At the LDA level, Sr2BiI (space group R-3m) shows a hole effective mass m$_h$* harmonically averaged over directions of 0.322 m_0, a modulus of rigidity (Hill average) of 16.20 GPa, an E$_{Hill}$ of 40.79 GPa, an elastic stiffness c11 of 53.50 GPa and an elastic stiffness c12 of 16.92 GPa. At the r2SCAN level, tetragonal BaAuSn$_2$Ge (space group I4mm) shows an electronic density of states near the Fermi level (within about 0.4 eV) of 0.249 states/eV per atom, a maximum zone-centre vibrational frequency of the computational cell of 189.0 cm-1 and an energy relative to the composition-weighted average of BaAuSn$_3$ and BaAuGe$_3$ in their I4mm forms of 8.275 meV/atom. At the PBEsol level, tetragonal Ga$_6$AlN$_7$ (space group I-4m2) shows a transverse acoustic velocity v$_T$ in polycrystalline form of 4.326 km s⁻¹ and a Debye characteristic temperature from elastic data of 639.2 K. According to r2SCAN+U+rVV10, monoclinic CsTi$_2$Cl$_7$ (space group P2$_1$/m) (300 K) has a phononic part of the thermal conductivity for heat flow along the crystallographic a axis of 0.46 W/mK, a lattice thermal conductivity along the b axis of 1.3 W/mK and a phonon thermal conductivity parallel to c of 0.58 W/mK. At the MACE-MPA-0 (machine-learned potential) level, Mg6CdZnSe8 (space group P4/mmm) shows an elastic stiffness c44 of 37.98 GPa, a Poisson's ratio (Hill) of 0.251, a polycrystalline longitudinal sound velocity of 4.929 km s⁻¹, a transverse acoustic velocity v$_T$ in polycrystalline form of 2.842 km s⁻¹ and a Debye characteristic temperature from elastic data of 339.9 K. According to HSE06, the (100) surface of FeSi64 (space group P-43m) (ending in 8 Si over FeSi8, from the bulk band edges) has an E$_{vac}$ − E$_{VBM}$ of 5.02 eV. According to r2SCAN+rVV10, the (101) surface of HfTiMnNiSi2 (space group P21/m) has a workfunction of 3.72 eV. According to r2SCAN shifted to the HSE06 gap, monoclinic BaAgB$_3$S$_6$ (space group Cc) has a refractive index at 589 nm at 14° to the c axis of 1.95, a n$_b$(589 nm) of 2.38 and a refractive index at 589 nm in a direction 14° from the a axis of 2.41. According to r2SCAN, orthorhombic Y$_2$O$_2$S (space group Immm) has an enthalpy of formation of -3.44 eV atom⁻¹. At the r2SCAN+rVV10 level, Sc2S3 (space group Fddd) shows a volume per atom of 21.1 A^3/atom. According to r2SCAN+rVV10, Fm-3m Ag(100) on Fm-3m Li3Sb(100) (remark: this method failed a lab check: work of separation) has an ideal work of separation of 1.33 J m⁻². At the a dielectric-dependent hybrid + SOC level, PbZr$_{0.5}$Ti$_{0.5}$O$_3$/LaAl$_{0.25}$Lu$_{0.75}$O$_3$, (001) orientation, at the in-plane lattice constant of LaInO$_3$ shows a valence band offset ΔE$_v$ (positive if lower in LaAl$_{0.25}$Lu$_{0.75}$O$_3$) of 0.475 eV, a calculated band gap of PbZr$_{0.5}$Ti$_{0.5}$O$_3$ of 3.098 eV and a calculated band gap of LaAl$_{0.25}$Lu$_{0.75}$O$_3$ of 6.325 eV. According to N12, orthorhombic Ba$_4$SeTe$_3$ (space group Cmmm) ((001)-plane biaxial strain: -0.8%) has an average high-frequency dielectric constant of 5.803 and an orientationally averaged refractive index in the long-wavelength limit of 2.409. According to derived from HSE06, and from the study of doping limits (r2SCAN, against HSE06's band edges), tetragonal CuIn$_3$P$_2$S$_2$ (space group P-4m2) has a separation of the n-type and p-type Fermi-level pinning energies of 0.82 eV. According to r2SCAN, Ba2Pd3InSn4 (space group P-4m2) has an unscreened free-carrier plasma energy ħω_p of 4.33 eV, a minimum unscreened ħω_p over polarizations of 3.01 eV, a ħω of the lowest plasmon of 11.47 eV, a localized surface plasmon resonance quality factor −ε$_1$/ε$_2$ at 633 nm of 0.32, a solar absorptivity of the opaque material of 41 % and a visible light transmission (VLT) through a 10 nm film of 36 %. According to r2SCAN, 4H-ZnSe has a volume per atom of 22.8 A^3/atom. In experiments on ZnSe (F-43m), the volume is 22.76 Å³/atom (diffraction).